First-principles data

compound  symmetry  case  measured  method  remark  result
HfPtAl₂  Cmcm, #63  -  -  r2SCAN  -  interband imaginary permittivity ε″ at 3 eV 13; interband imaginary permittivity ε″ at 5 eV 10
carbon dioxide  Pbcn, #60  under 3 GPa  -  r2SCAN+D3(BJ)-ATM  -  electron band mass 0.75 m_0
double perovskite dicesium sodium yttrium hexachloride  -  -  volume = 30.97 Å³/atom (diffraction)  HSE06  -  atomic volume 31.8 Å³/atom
Sc₄SnC₂S  P6̄m2, #187  -  -  r2SCAN  -  bulk modulus B_0 113 GPa
HgCd₃ZnTe₅  R3m, #160  -  -  PBEsol  -  Voigt–Reuss–Hill shear modulus 15.26 GPa; isotropic Young's modulus in the Voigt–Reuss–Hill (VRH) scheme 40.91 GPa; elastic modulus C11 65.89 GPa; elastic modulus C12 31.71 GPa; elastic modulus C13 28.83 GPa
NbV₂Fe₃  P4/mmm, #123  -  -  r2SCAN  -  interband imaginary permittivity ε″ at 0.5 eV 102; interband imaginary permittivity ε″ at 0.75 eV 57; interband imaginary permittivity ε″ at 1 eV 41; interband imaginary permittivity ε″ at 1.25 eV 31; interband imaginary permittivity ε″ at 1.5 eV 28; interband imaginary permittivity ε″ at 2 eV 19
CdGaPS  R3m, #160  lithium-for-cadmium substitution (Li_Cd), optimal growth conditions for forming the defect  -  r2SCAN with HSE06 band edges  further charges may be stable  energy of formation for net charge 0 with the electron chemical potential at the VBM 1.10 eV; energy of formation for net charge -1 with the electron chemical potential at the VBM 1.48 eV
ScTiZn₆  P6̄m2, #187  -  -  r2SCAN  -  atomic volume 15.2 Å³/atom